Q: What does PBEsol+DMFT give for Cr2MoVN4 (space group #156) (+1.6% biaxial strain in the (0001) plane)?
A: The electronic specific heat coefficient is 17.536 mJ/(mol K²).

Task: estimate the PBEsol+DMFT result for TiAl2 (space group #59).
Answer: electronic specific heat coefficient 6.048 mJ/(mol K²)

Q: What does PBEsol+DMFT give for Nb2AuC (space group #194) (+3% biaxial strain in the (11-20) plane, other dimensions held)?
A: The electronic specific heat coefficient is 5.976 mJ/(mol K²).

Q: What does PBEsol+DMFT give for PdInSn (space group #160) (on the lattice of AgInSn)?
A: The electronic specific heat coefficient is 2.952 mJ/(mol K²).

Task: estimate the PBEsol+DMFT result for TiCo2P2 (space group #139).
Answer: electronic specific heat coefficient 17.455 mJ/(mol K²)

Task: estimate the PBEsol+DMFT result for a 2D form of CoSe (two layers, parallel, Se over Se).
Answer: electronic specific heat coefficient 6.302 mJ/(mol K²)

Task: estimate the PBEsol+DMFT result for Ti3AuN (space group #221) (+3% biaxial strain in the (001) plane).
Answer: electronic specific heat coefficient 24.785 mJ/(mol K²)

Task: estimate the PBEsol+DMFT result for Sc2TiMnSi2 (space group P-4m2).
Answer: electronic specific heat coefficient 22.176 mJ/(mol K²)

Q: What does PBEsol+DMFT give for Ti2VSi2 (space group #127) (on the lattice of Hf2VSi2)?
A: The electronic specific heat coefficient is 9.680 mJ/(mol K²).

Task: estimate the PBEsol+DMFT result for Rh5PtNi4 (space group #156).
Answer: electronic specific heat coefficient 79.13 mJ/(mol K²)

Q: What does PBEsol+DMFT give for Co3AuN (space group #115) (remark: not the ground state)?
A: The electronic specific heat coefficient is 87.85 mJ/(mol K²).

Q: What does PBEsol+DMFT give for MoPt3 (space group #47)?
A: The electronic specific heat coefficient is 7.120 mJ/(mol K²).

Task: estimate the PBEsol+DMFT result for Sr2NiCuSb2 (space group P-6m2) (+2.4% biaxial strain in the (0001) plane).
Answer: electronic specific heat coefficient 32.682 mJ/(mol K²)

Q: What does PBEsol+DMFT give for VN2S6 (space group #146) (+0.75% biaxial strain in the (0001) plane)?
A: The electronic specific heat coefficient is 12.789 mJ/(mol K²).

Q: What does PBEsol+DMFT give for VO (space group #166) (started as R-3m)?
A: The electronic specific heat coefficient is 6.254 mJ/(mol K²).

Q: What does PBEsol+DMFT give for the (10-10) surface of O3-LiMoO2 (6.4 Å film)?
A: The electronic specific heat coefficient is 9.380 mJ/(mol K²).

Q: What does PBEsol+DMFT give for a (101)-oriented slab of BaCo2Si2 (about 11 Å thick (on the ordered crystal's own axes))?
A: The electronic specific heat coefficient is 7.620 mJ/(mol K²).

Task: estimate the PBEsol+DMFT result for NiCd6 (space group #166).
Answer: electronic specific heat coefficient 5.537 mJ/(mol K²)

Q: What does PBEsol+DMFT give for a (100)-oriented slab of CaCo2P2 (about 8 Å thick (on the ordered crystal's own axes), with Sr for the outermost Ca)?
A: The electronic specific heat coefficient is 10.435 mJ/(mol K²).

Task: estimate the PBEsol+DMFT result for CrIr3 (space group #194).
Answer: electronic specific heat coefficient 13.720 mJ/(mol K²)

Task: estimate the PBEsol+DMFT result for Ta4CoFe3 (space group #139).
Answer: electronic specific heat coefficient 64.872 mJ/(mol K²)

Q: What does PBEsol+DMFT give for NbWGe2Si2 (space group #12) (at 10 GPa)?
A: The electronic specific heat coefficient is 3.702 mJ/(mol K²).

In the lab, NbS2 (P63/mmc) shows a Sommerfeld coefficient of 18.39 mJ/(mol K²) (below 10 K, from the heat capacity, on a polycrystal).
Task: estimate the PBEsol+DMFT result for 2H-NbS2 (+1% uniaxial strain along [11-20]).
Answer: electronic specific heat coefficient 7.887 mJ/(mol K²)

Q: What does PBEsol+DMFT give for Cr2NiB2 (space group Immm)?
A: The electronic specific heat coefficient is 7.940 mJ/(mol K²).

Task: estimate the PBEsol+DMFT result for Ta3Mo (space group #10).
Answer: electronic specific heat coefficient 9.920 mJ/(mol K²)

Q: What does PBEsol+DMFT give for Ti2VCN2 (space group Cm)?
A: The electronic specific heat coefficient is 17.250 mJ/(mol K²).

Q: What does PBEsol+DMFT give for MgNi3S4 (space group P-43m)?
A: The electronic specific heat coefficient is 22.744 mJ/(mol K²).

Q: What does PBEsol+DMFT give for Zr3IrCo2 (space group P-3m1) (on the lattice of Ti3IrCo2)?
A: The electronic specific heat coefficient is 17.310 mJ/(mol K²).

Q: What does PBEsol+DMFT give for Zr2Mn (space group #139)?
A: The electronic specific heat coefficient is 20.256 mJ/(mol K²).

Task: estimate the PBEsol+DMFT result for IrCo4Pt2 (space group #160).
Answer: electronic specific heat coefficient 104.02 mJ/(mol K²)

Task: estimate the PBEsol+DMFT result for RuNi4 (space group #71).
Answer: electronic specific heat coefficient 27.015 mJ/(mol K²)

Task: estimate the PBEsol+DMFT result for TiZrNiSi3 (space group #6).
Answer: electronic specific heat coefficient 8.616 mJ/(mol K²)